CaFe2Al (space group Pmma); r2SCAN meta-GGA; μ0M 0.74 T; spin polarization P at the Fermi energy -22 %
KMgNpCl6 (potassium magnesium neptunium chloride) (space group P-31c, no. 163); r2SCAN+U; occupation n_3p per K atom 6.0; centroid of the occupied K 3p PDOS (E_VBM = 0) -13.00 eV; occupation n_6d per Np atom 1.6; occupation n_5f per Np atom 4.2; centroid of the occupied Np 5f PDOS (E_VBM = 0) -0.19 eV; occupation n_3p per Cl atom 5.6
Mg2 Pt2 Rh1 Y3 Zn1 (space group Amm2, no. 38); r2SCAN meta-GGA; average Bader volume per Y atom 15.8 Å3; average Bader volume per Mg atom 7.3 Å3; average Bader volume per Rh atom 34.8 Å3; average Bader volume per Pt atom 34.9 Å3; average Bader volume per Zn atom 17.6 Å3
Ni1 O2 Te1 (space group P1, no. 1); r2SCAN+U; Ni spin moment magnitude (with SOC) 1.59 μB
intermetallic NbRhCuGa (space group F-43m, no. 216); r2SCAN meta-GGA; E_hull 96 meV atom⁻¹; crystal binding energy relative to isolated atoms 5.03 eV per atom; density ρ 9.48 g/cm^3
Ca1 H1 Na1 O4 Si1 (space group P21, no. 4), vacant Ca site (Va_Ca); r2SCAN with HSE06 band edges; ZPL (e⁻ capture at q = -1) 3.57 eV; Franck–Condon shift for electron capture at charge -1 1.25 eV; average phonon energy ⟨ħω⟩ for electron trapping at a defect of charge -1 95 meV; HR factor S, lower limit (e⁻ capture, charge state -1) 13.1; classical ΔEb for nonradiative electron capture at charge -1 1.09 eV; PL band maximum ħω_max for radiative capture of a CBM electron in charge state -1 2.33 eV
MgSn2As2 (magnesium tin arsenide) (space group R-3m, no. 166); r2SCAN+rVV10; transport spin polarization (negative if minority spins dominate) 0.00 %; √⟨v_F²⟩ 7.70 10⁵ m/s; lowest plasma frequency ωp along any direction 3.34 eV; product of bulk resistivity and electron mean free path 28.2 10⁻¹⁶ Ω m²; best-axis resistivity scaling figure of merit ρ0 × λ 25.7 10⁻¹⁶ Ω m²; product of bulk resistivity and mean free path along the least favourable axis 34.7 10⁻¹⁶ Ω m²
SrZnSi (strontium zinc silicide) (space group P63/mmc, no. 194); HISS (remark: without LO-TO splitting); highest Γ-point phonon frequency 302 cm⁻¹
intermetallic Y2PtSn2 (space group C2/m, no. 12); r2SCAN meta-GGA; occupation n_4d per Y atom 2.1; EF-referenced center of mass of the occupied Y 4d partial DOS -2.37 eV; occupation n_5d per Pt atom 9.0; EF-referenced center of mass of the occupied Pt 5d partial DOS -3.78 eV; occupation n_5s per Sn atom 1.3; EF-referenced center of mass of the occupied Sn 5s partial DOS -8.00 eV
ordered Ba2.5Sr0.5Pd2 (space group C2/m, no. 12); r2SCAN meta-GGA; μ0M 0.018 T; spin polarization P at the Fermi energy -16 %
intermetallic Ti2AuGa (space group I-4m2, no. 119); r2SCAN meta-GGA (remark: the magnetic order is undecided); net magnetic moment μ 0.53 μB/atom
Ge1 Mg2 N4 Sn1 (space group Pmn21, no. 31), vacant Sn site (Va_Sn), μi fixed by the host's decomposition phases; r2SCAN with HSE06 band edges (remark: further charges may be stable); E_form (EF at midgap) 6.17 eV
Zn2WO4 (zinc tungsten oxide) (space group C2/c, no. 15); r2SCAN+U; electron–LO-phonon coupling constant αe 1.82; polaron binding energy E_pol (electron) 87 meV; polaron mass for electrons 1.2 mₑ; αh 1.43; stabilisation energy of the hole polaron 68 meV; hole polaron effective mass 0.72 mₑ
C20H26O16Zn2 (space group P-1), (001) surface, ending in 2 H over O; r2SCAN+rVV10; calculated surface electronic gap 2.91 eV
As1 Sb1 Te3 (space group Pnma, no. 62); r2SCAN+D3(BJ)-ATM; cell volume per atom 31.7 Å3/atom
Cd1 Li2 S4 Si1 (space group Pmn21, no. 31), S-site F (F_S), 4b (0.22 0.83 0.88), allowed μi giving the lowest defect E_form; r2SCAN with HSE06 band edges; defect formation energy of the +1 charge state for EF at the valence band edge -1.00 eV; defect formation energy of the -1 charge state for EF at the valence band edge 4.31 eV
La4Y3AlO12 (space group P-1); DFT (PBEsol); cell volume per atom 14.0 Å3/atom
C4 Si3 Ti1 (space group R3m, no. 160), external pressure of 8 GPa; DFT (PBEsol); calculated direct gap Eg,dir 1.556 eV
Au2 Ba1 Ge1 S4 (space group I222, no. 23); r2SCAN+rVV10; ratio of bulk to shear moduli (K/G) 3.16; longitudinal speed of sound 2.95 km/s; S-wave velocity VS 1.39 km/s; Debye sound velocity vD 1.57 km/s; T_Debye 160 K; κ_min 0.38 W/m-K
Gd2UO6 (space group Immm); r2SCAN meta-GGA; maximum local magnetic moment 6.87 μB; μ0M 0.00 T; E(lowest non-FM order) − E(FM) -2 meV per magnetic atom
C8H10O4 (space group P21/c); r2SCAN+rVV10; E_hull 173 meV atom⁻¹; crystal binding energy relative to isolated atoms 4.82 eV per atom; density ρ 1.51 g/cm^3
RbSn2VBr8 (rubidium tin vanadium bromide) (space group P-1, no. 2); r2SCAN+U+rVV10; average QTAIM charge of Rb 0.87 e; average QTAIM charge of Sn 1.19 e; average QTAIM charge of V 1.62 e; average QTAIM charge of Br -0.61 e
Cu1 In1 S1 Se1 (space group I212121, no. 24), m/n superlattice, m = 1, n = 1; HSE06 hybrid DFT; calculated Eg 1.01 eV; vs experimental value: Cu1 In1 S1 Se1 (alloy, I-42d): band gap = 1.2 eV
As2 Ba2 O7 (space group C2/c, no. 15), carriers: electrons; HSE06 with spin-orbit coupling where it matters, over all directions; electron band mass 0.46 mₑ